DFT results

formula & symmetry & case & experiment & theory & result \\
\hline
tetragonal ErGa$_{6}$ & P4/nbm & - & - & r2SCAN & width of the photon-energy range with hyperbolic dispersion 0.00 eV; interband ε$_{2}$ averaged over 800–2500 nm 43 \\
tetragonal Ir$_{2}$PdGa$_{3}$ & P4/mmm & - & - & r2SCAN & calculated E$_{g}$^SOC 0.00 eV \\
RbK2MnBr6 & P21/c & - & - & r2SCAN+U+rVV10 & on-site magnetic moment m_Mn 4.02 μ_B \\
tetragonal LaTaO$_{4}$ & P4/nbm & - & LaTaO4 (Cmc21): volume 13.72 Å³/atom (diffraction) & PBEsol & volume per atom 13.6 Å³/atom \\
orthorhombic BaCa$_{5}$Zn$_{6}$ & Cmmm & - & - & r2SCAN & width of the photon-energy range with hyperbolic dispersion 0.00 eV; interband ε$_{2}$ averaged over 800–2500 nm 27 \\
tetragonal PdCu$_{3}$ & I4/mmm & - & - & r2SCAN & Cu–Cu nearest-neighbor distance 2.58 Å; closest Pd–Cu contact distance 2.58 Å \\
tetragonal Ca$_{11}$Re$_{4}$O$_{24}$ & I4$_{1}$ & - & - & r2SCAN & stiffness matrix element C$_{11}$ 208 GPa; stiffness matrix element C$_{12}$ 78.9 GPa; stiffness matrix element C$_{33}$ 99.1 GPa; stiffness matrix element C$_{44}$ 49.0 GPa; stiffness matrix element C$_{66}$ 56.9 GPa \\
UAgSi & P63/mmc & - & - & PBEsol & lowest q = 0 optical phonon frequency ν$_{opt}$ (minus sign if imaginary) 47.62 1/cm \\
monoclinic Ba$_{2}$Ta$_{6}$O$_{15}$(SeO$_{3}$)$_{2}$ & C2/m & absolute temperature 300 K & - & r2SCAN & κ$_{L}$ along a in a single 100 nm grain 1.9 W/m·K; intragranular κ$_{lat}$ along the b axis (grain size 100 nm) 2.3 W/m·K; κ$_{L}$ ∥ c (within one 100 nm grain) 1.3 W/m·K \\
tetragonal LaMg$_{4}$Si$_{2}$ & P4$_{2}$/mnm & - & - & r2SCAN & width of the photon-energy range with hyperbolic dispersion 0.00 eV; interband ε$_{2}$ averaged over 800–2500 nm 31 \\
Sc3NiAl2C & Fd-3m & - & - & r2SCAN & shear modulus μ 87.5 GPa; Young's modulus 212 GPa; Poisson ratio (ν) 0.21; volumetric mass density 3.91 g/cm^3; bulk modulus −V(∂P/∂V) 122 GPa; universal anisotropic index 0.02 \\
orthorhombic BaYCuSeS$_{2}$ & Cmcm & - & - & HSE06 + SOC & intrinsic conductivity normalised by the relaxation time τ at 900 K 2.6e-05 ×10¹⁸ per Ω m s \\